Calculated properties

When MgAlPO (space group P2) is calculated with PET-MAD, harmonic, at constant volume, on a structure that the potential relaxed and DFT didn't, the harmonic heat capacity at 298 K by a learned potential is 78.0 J/(mol K).
We ran PBEsol+DMFT on Mn4VFeGe2N2 (space group I422, no. 97) and found that its electronic specific heat coefficient Cel/T is 109.1 mJ/(mol K²).
When Zr2Cr3Si4 (space group P2_1/c, no. 14) is calculated with r²SCAN, the energy above the convex hull is 2 meV atom⁻¹, the cohesive energy is 5.06 eV/atom, the electronic DOS g(EF) is 0.32 per eV per atom, the bare electronic specific heat coefficient γ is 6.84 mJ/(mol K²) and the mass density is 5.74 g cm⁻³.
When V6Mo2Mn (space group C2/m, no. 12) is calculated with r²SCAN, the energy above the convex hull is 62 meV atom⁻¹, the cohesive energy is 4.78 eV/atom, the electronic DOS g(EF) is 0.89 per eV per atom, the bare electronic specific heat coefficient γ is 18.81 mJ/(mol K²) and the mass density is 7.55 g cm⁻³.
When ordered La2GeSe0.5S0.5 (space group P2/m, no. 10) is calculated with r²SCAN+rVV10, the energy above the convex hull is 28 meV atom⁻¹, the cohesive energy is 5.55 eV/atom, the electronic DOS g(EF) is 0.17 per eV per atom, the bare electronic specific heat coefficient γ is 1.64 mJ/(mol K²) and the mass density is 5.81 g cm⁻³.
We ran r²SCAN+rVV10 on MnGe2Se4 (space group R-3m, no. 166) and found that its CV at 50 K is 63.7 J/(mol K), its CV at 100 K is 124.6 J/(mol K), its CV at 200 K is 158.9 J/(mol K), its CV at 298 K is 167.3 J/(mol K), its CV at 600 K is 172.9 J/(mol K) and its CV at 1000 K is 173.6 J/(mol K).
When lautite (CuAsS) (space group Pnma, no. 62) is calculated with r²SCAN, the phonon contribution to the entropy (T = 50 K) is 10.8 J/(mol K), the phonon contribution to the entropy (T = 100 K) is 32.7 J/(mol K), the phonon contribution to the entropy (T = 200 K) is 69.9 J/(mol K), the phonon contribution to the entropy (T = 298 K) is 96.3 J/(mol K), the phonon contribution to the entropy (T = 600 K) is 146.1 J/(mol K) and the phonon contribution to the entropy (T = 1000 K) is 183.9 J/(mol K). As measured, it has a standard entropy of 109 J/(mol K) (298 K, EMF with Cu+ solid electrolyte).
We ran r²SCAN+rVV10 on BiMnSe2I (space group C2/m, no. 12) and found that its CV at 50 K is 62.5 J/(mol K), its CV at 100 K is 99.5 J/(mol K), its CV at 200 K is 117.5 J/(mol K), its CV at 298 K is 121.5 J/(mol K), its CV at 600 K is 124.0 J/(mol K) and its CV at 1000 K is 124.5 J/(mol K).
When K4Ce3MnSe8 (space group R-3m) is calculated with r²SCAN+rVV10, the energy above the convex hull is 26 meV atom⁻¹, the cohesive energy is 4.38 eV/atom, the electronic DOS g(EF) is 0.89 per eV per atom, the bare electronic specific heat coefficient γ is 33.6 mJ/(mol K²) and the mass density is 4.46 g cm⁻³.
When NaTl2NpTe4 (space group P2/m, no. 10) is calculated with r²SCAN+rVV10, the energy above the convex hull is 86 meV atom⁻¹, the cohesive energy is 3.32 eV/atom, the bare electronic specific heat coefficient γ is 7.12 mJ/(mol K²) and the mass density is 7.28 g cm⁻³.
We ran r²SCAN on Ni6SnGe (space group P4/mmm) and found that its energy above the convex hull is 9 meV atom⁻¹, its cohesive energy is 4.56 eV/atom, its electronic DOS g(EF) is 0.49 per eV per atom, its bare electronic specific heat coefficient γ is 9.20 mJ/(mol K²), its mass density is 9.57 g cm⁻³ and its formation energy with SOC is -0.180 eV/atom.
We ran first-order quasi-harmonic phonons in HSE06 (with r²SCAN's k-mesh correction) on BaY4Si5O17 (space group P2_1/m, no. 11) and found that its HSE06 direction-averaged linear CTE at 300 K is 3.0 10⁻⁶/K, its mean αL (HSE06, 300–1000 K) is 4.2 10⁻⁶/K, its HSE06 Grüneisen parameter γ at 300 K is 0.48, its isochoric temperature derivative of pressure at 300 K from the HSE06 hybrid functional is 1.03 MPa/K, its B_Reuss at 300 K from HSE06 is 111.8 GPa and its Cp(300 K) from HSE06 is 464 J/(mol K).
When MgCo4In (space group F-43m) is calculated with r²SCAN, the energy above the convex hull is 88 meV atom⁻¹, the cohesive energy is 3.79 eV/atom, the electronic DOS g(EF) is 0.86 per eV per atom, the bare electronic specific heat coefficient γ is 12.18 mJ/(mol K²) and the mass density is 7.58 g cm⁻³.
We ran r²SCAN on Sc2ZrPd3 (space group P4/mmm, no. 123) and found that its energy above the convex hull is 36 meV atom⁻¹, its cohesive energy is 5.14 eV/atom, its electronic DOS g(EF) is 0.68 per eV per atom, its bare electronic specific heat coefficient γ is 9.66 mJ/(mol K²) and its mass density is 7.67 g cm⁻³.
When PdRhNi2AsP (space group P4mm, no. 99) is calculated with PBEsol+DMFT, the electronic specific heat coefficient Cel/T is 8.004 mJ/(mol K²).
We ran r²SCAN on Ni2Ga with Bi on 2 of 8 Ga sites (remark: it fails the test of stability) and found that its volume change on formation from the elements is -16.8 %, its enthalpy of formation is -0.139 eV/atom and its energy relative to the lowest-energy decomposition products is 0.13 eV/atom.
We ran r²SCAN on ThCuAsO (space group P4/nmm, no. 129) and found that its energy above the convex hull is 0.0 meV atom⁻¹, its cohesive energy is 6.00 eV/atom, its electronic DOS g(EF) is 0.03 per eV per atom, its bare electronic specific heat coefficient γ is 0.28 mJ/(mol K²), its mass density is 9.66 g cm⁻³ and its formation energy with SOC is -2.108 eV/atom.
We ran PBEsol+DMFT on Ti2CrAg (space group P4/mmm, no. 123) and found that its electronic specific heat coefficient Cel/T is 10.376 mJ/(mol K²).
When CaAgZn2 (space group Cmcm, no. 63) is calculated with r²SCAN, the energy above the convex hull is 30 meV atom⁻¹, the cohesive energy is 2.22 eV/atom, the electronic DOS g(EF) is 0.51 per eV per atom, the bare electronic specific heat coefficient γ is 4.80 mJ/(mol K²) and the mass density is 5.87 g cm⁻³.
When CaCrTi(PO4)3 (space group R3c, no. 161) is calculated with r²SCAN+U, the phonon contribution to the entropy (T = 50 K) is 18 J/(mol K), the phonon contribution to the entropy (T = 100 K) is 68 J/(mol K), the phonon contribution to the entropy (T = 200 K) is 184 J/(mol K), the phonon contribution to the entropy (T = 298 K) is 286 J/(mol K), the phonon contribution to the entropy (T = 600 K) is 527 J/(mol K) and the phonon contribution to the entropy (T = 1000 K) is 734 J/(mol K).
We ran r²SCAN on La11Au4Al9 (space group Cmmm, no. 65) and found that its energy above the convex hull is 69 meV atom⁻¹, its cohesive energy is 4.28 eV/atom, its electronic DOS g(EF) is 0.56 per eV per atom, its bare electronic specific heat coefficient γ is 31.7 mJ/(mol K²), its mass density is 6.66 g cm⁻³ and its formation energy with SOC is -0.573 eV/atom.
We ran PBEsol+DMFT on LuNi4Au (space group F-43m) and found that its electronic specific heat coefficient Cel/T is 26.544 mJ/(mol K²).
When Ti4Zr4Bi3Sb (space group Amm2, no. 38) is calculated with PBEsol+DMFT, the electronic specific heat coefficient Cel/T is 46.38 mJ/(mol K²).
We ran r²SCAN+rVV10 on Ag2InSe3 (space group Fdd2, no. 43) and found that its energy above the convex hull is 70 meV atom⁻¹, its cohesive energy is 3.15 eV/atom, its electronic DOS g(EF) is 0.46 per eV per atom, its bare electronic specific heat coefficient γ is 6.54 mJ/(mol K²) and its mass density is 5.86 g cm⁻³.
When pyrolusite (manganese dioxide) (MnO2) is calculated with harmonic phonons (r²SCAN, with PBEsol+U's Born charges), the r2SCAN imaginary soft-mode frequency (most negative value, 0 if none) is 0 cm⁻¹, the highest phonon frequency calculated with r2SCAN is 804 cm⁻¹, the first moment of the normalized r2SCAN phonon density of states is 441 cm⁻¹, the band-edge frequency ratio f_upper/f_lower of the first phononic bandgap calculated with r2SCAN (1 if no gap exists) is 1.08, the phonon zero-point energy computed with the r2SCAN functional is 82.0 meV atom⁻¹ and the r2SCAN vibrational entropy at 298 K is 39.6 J/(mol K). In the lab, it shows a standard entropy of 53.1 J/(mol K) (298.15 K, evaluated compilation).
We ran r²SCAN on Sr3Ag8Zn3 (space group C2/m, no. 12) and found that its energy above the convex hull is 34 meV atom⁻¹, its cohesive energy is 2.55 eV/atom, its electronic DOS g(EF) is 0.38 per eV per atom, its bare electronic specific heat coefficient γ is 12.6 mJ/(mol K²) and its mass density is 7.20 g cm⁻³.
When IrNiCu2Ag3 (space group Cm, no. 8) is calculated with PBEsol+DMFT, the electronic specific heat coefficient Cel/T is 14.350 mJ/(mol K²).
When Sc2OSe2 (space group C2/m, no. 12) is calculated with r²SCAN+rVV10, harmonic, the band-edge frequency ratio f_upper/f_lower of the first phononic bandgap calculated with r2SCAN (1 if no gap exists) is 1.06, the phonon zero-point energy computed with the r2SCAN functional is 43.0 meV atom⁻¹ and the r2SCAN vibrational entropy at 298 K is 136.0 J/(mol K).
When orthorhombic magnesium silicon nitride (MgSiN2) (space group Pna2_1, no. 33) is calculated with first-order quasi-harmonic phonons in HSE06 (with r²SCAN's k-mesh correction), the HSE06 direction-averaged linear CTE at 300 K is 3.8 10⁻⁶/K, the mean αL (HSE06, 300–1000 K) is 5.6 10⁻⁶/K, the HSE06 Grüneisen parameter γ at 300 K is 0.89, the isochoric temperature derivative of pressure at 300 K from the HSE06 hybrid functional is 2.11 MPa/K, the B_Reuss at 300 K from HSE06 is 182.3 GPa and the Cp(300 K) from HSE06 is 60.8 J/(mol K). As measured, MgSiN2 (Pna21) has a linear thermal expansion coefficient of 3.82 10⁻⁶/K (polycrystal, 300 K), a bulk modulus of 184 GPa (powder) and a heat capacity of 61.72 J/(mol K) (polycrystal, 300 K, adiabatic calorimetry).
When CaMg5S6 (space group C2/m, no. 12) is calculated with r²SCAN, the phonon contribution to the entropy (T = 50 K) is 12 J/(mol K), the phonon contribution to the entropy (T = 100 K) is 72 J/(mol K), the phonon contribution to the entropy (T = 200 K) is 209 J/(mol K), the phonon contribution to the entropy (T = 298 K) is 311 J/(mol K), the phonon contribution to the entropy (T = 600 K) is 509 J/(mol K) and the phonon contribution to the entropy (T = 1000 K) is 660 J/(mol K).
When V3PdCu (space group I4mm) is calculated with PBEsol+DMFT, the electronic specific heat coefficient Cel/T is 11.060 mJ/(mol K²).
When SrAu6Ge2 (space group C2/m, no. 12) is calculated with r²SCAN, the energy above the convex hull is 85 meV atom⁻¹, the cohesive energy is 3.58 eV/atom, the electronic DOS g(EF) is 0.31 per eV per atom, the bare electronic specific heat coefficient γ is 6.48 mJ/(mol K²), the mass density is 12.51 g cm⁻³ and the formation energy with SOC is -0.239 eV/atom.